Compound, Space group, Case, Theory, Calculated band gap [eV], measured
LiHfNiAl, F-43m, -, DFT-r2SCAN, 0.88, -
CsZnCdBO3Cl2, R3, at 1.5 GPa, DFT-HSE06, 4.89, -
Sr4HgSn2, R-3m, -, DFT-HSE06, 0.34, -
HgRb2Se2, No. 139, -, GW (G₀W₀@PBE), 3.35, -
RbBaCrH6, F-43m, -, DFT-HSE06, 4.74, -
CdCl6Cs2Sr, No. 225, "(110) biaxial strain, ε = -1.6%", DD-PBE0, 7.45, -
Lu3NbO7, No. 2, -, DFT-r2SCAN, 3.07, "Lu3NbO7 (alloy, Fm-3m): band gap 3.8 eV (absorption edge in optical transmission)"
CdCl6In2Mg, No. 99, -, DFT-HSE06, 3.44, -